First-principles data

Crystal	Space group	System	Method	Remark	Result	observed
orthorhombic Y5AlBi2	Pnma	-	r2SCAN+rVV10	-	calculated band-gap energy 0.00 eV	-
orthorhombic SrLu2O4	Pnma	F-for-O substitution, site 4c at 0.48 0.25 0.28, in the growth that favours it most	r2SCAN with HSE06 band edges	-	defect formation energy with EF halfway between the VBM and CBM -0.82 eV	-
thortveitite-type In2Si2O7	-	-	PBE0	-	ε(0) 8.6	-
hexagonal MoP	P6_3/mmc	-	PET-OMAD-S (machine-learned potential)	-	volume per atom 14.1 A^3/atom	MoP (P-6m2): volume = 14.35 Å³/atom (diffraction)
tetragonal TiFeGe2	P4/nmm	-	r²SCAN	-	Fermi-level DOS projected onto Ti 3d orbitals (per eV per Ti atom) 0.79; Fermi-level DOS projected onto Fe 3d orbitals (per eV per Fe atom) 0.48; Fermi-level DOS projected onto Ge 4s orbitals (per eV per Ge atom) 0.016; Fermi-level DOS projected onto Ge 4p orbitals (per eV per Ge atom) 0.19	-
rhombohedral Sc4Rh2Ir	R-3m	-	r²SCAN	-	σ_abs/V for a small spherical nanoparticle in water at λ = 400–700 nm 19 μm²/μm³; σ_abs/V for a small spherical nanoparticle in water at λ = 700–1350 nm 5.0 μm²/μm³	-
tetragonal CdZnGe2P4	I-4	C-for-P substitution	HSE06	-	(0/+) CTL above the VBM 0.00 eV; (0/+) CTL below the CBM 1.84 eV; (-/0) CTL above the VBM 0.03 eV; (-/0) CTL below the CBM 1.82 eV	-
Sn5Se4	P21/c	-	r²SCAN	-	r²SCAN energy gap without spin-orbit interaction 0.21 eV	-
RhIn2	Cmc21	+3% uniaxial strain along [001], other dimensions held	PBEsol	without LO-TO splitting	ω_max(Γ) 213 cm-1	-
cubic Mn2CoCd	F-43m	-	SevenNet-0 (machine-learned potential)	not the ground state	ΔEf 0.34 eV/atom	-
orthorhombic KPO2F2	Pnma	-	r²SCAN	-	F 2p orbital occupancy per atom 5.5; occupied F 2p band center relative to the valence band maximum -4.98 eV	-
trigonal Hf3Co8In	P3m1	-	r²SCAN	-	In 5p orbital occupancy per atom 2.7; band center ε_5p − EF of occupied In states -3.77 eV	-